DFT results

## Cu2SiSe3 in No. 36, evaluated at temperature T = 600 K
r2SCAN meta-GGA results
lattice thermal conductivity (a): 1.9 W/(m K)
lattice thermal conductivity (b): 1.8 W/(m K)
lattice thermal conductivity (c): 2.1 W/(m K)

## Sr4ZrN4 in No. 2, evaluated at temperature T = 600 K
r2SCAN meta-GGA results
lattice thermal conductivity (a): 1.6 W/(m K)
lattice thermal conductivity (b): 1.6 W/(m K)
lattice thermal conductivity (c): 1.7 W/(m K)

## CaAgSb in No. 186, evaluated at temperature T = 300 K
r2SCAN+rVV10 results
lattice thermal conductivity: 1.4 W/(m K)
isotopically pure lattice thermal conductivity: 1.4 W/(m K)
lattice thermal conductivity in 100 nm grains: 1.0 W/(m K)
lattice thermal diffusivity: 0.87 mm²/s
isochoric heat capacity: 1.63 MJ/(m³ K)
heat capacity weighted anharmonic linewidth percent of frequency: 5.3
experiment: CaAgSb (Pnma): thermal conductivity 0.59 W/(m K) (polycrystal, 98% dense, 300 K, less the electrons' part, laser flash with Dulong-Petit heat capacity)

## Mn3CrO8 in P63mc, at 600 K
r2SCAN+U results
lattice thermal conductivity: 9.2 W/(m K)
isotopically pure lattice thermal conductivity: 9.2 W/(m K)
lattice thermal conductivity in 100 nm grains: 6.3 W/(m K)
lattice thermal diffusivity: 2.5 mm²/s
isochoric heat capacity: 3.70 MJ/(m³ K)
heat capacity weighted anharmonic linewidth percent of frequency: 1.6

## K2GdF5 in Pnma, at 300 K
r2SCAN meta-GGA results
lattice thermal conductivity: 1.2 W/(m K)
isotopically pure lattice thermal conductivity: 1.2 W/(m K)
lattice thermal conductivity in 100 nm grains: 1.0 W/(m K)
lattice thermal diffusivity: 0.51 mm²/s
isochoric heat capacity: 2.31 MJ/(m³ K)
heat capacity weighted anharmonic linewidth percent of frequency: 5.6

## Y6SeO12 in No. 148, evaluated at temperature T = 600 K
r2SCAN meta-GGA results
lattice thermal conductivity (a): 2.9 W/(m K)
lattice thermal conductivity (b): 2.9 W/(m K)
lattice thermal conductivity (c): 3.5 W/(m K)

## CdInAsS in No. 160, evaluated at temperature T = 300 K
r2SCAN+rVV10 results
lattice thermal conductivity (a): 13 W/(m K)
lattice thermal conductivity (b): 13 W/(m K)
lattice thermal conductivity (c): 13 W/(m K)

## Ca2RhSbO6 in No. 14, evaluated at temperature T = 600 K
r2SCAN meta-GGA results
lattice thermal conductivity: 3.6 W/(m K)
isotopically pure lattice thermal conductivity: 3.6 W/(m K)
lattice thermal conductivity in 100 nm grains: 3.0 W/(m K)
lattice thermal diffusivity: 1.1 mm²/s
isochoric heat capacity: 3.29 MJ/(m³ K)
heat capacity weighted anharmonic linewidth percent of frequency: 4.4

## W3MoSe4S4 in No. 156, evaluated at temperature T = 600 K
r2SCAN+rVV10 results
lattice thermal conductivity (a): 46 W/(m K)
lattice thermal conductivity (b): 46 W/(m K)
lattice thermal conductivity (c): 0.77 W/(m K)

## Ta2RuPtSn2 in No. 122, evaluated at temperature T = 300 K
r2SCAN meta-GGA results
lattice thermal conductivity (a): 12 W/(m K)
lattice thermal conductivity (b): 12 W/(m K)
lattice thermal conductivity (c): 12 W/(m K)

## ThTa2O7 in No. 12, evaluated at temperature T = 300 K
r2SCAN meta-GGA results
lattice thermal conductivity (a): 1.9 W/(m K)
lattice thermal conductivity (b): 4.6 W/(m K)
lattice thermal conductivity (c): 2.4 W/(m K)

## Cu2GaAlS4 in No. 121, evaluated at temperature T = 300 K
r2SCAN meta-GGA results
lattice thermal conductivity (a): 9.6 W/(m K)
lattice thermal conductivity (b): 9.6 W/(m K)
lattice thermal conductivity (c): 7.7 W/(m K)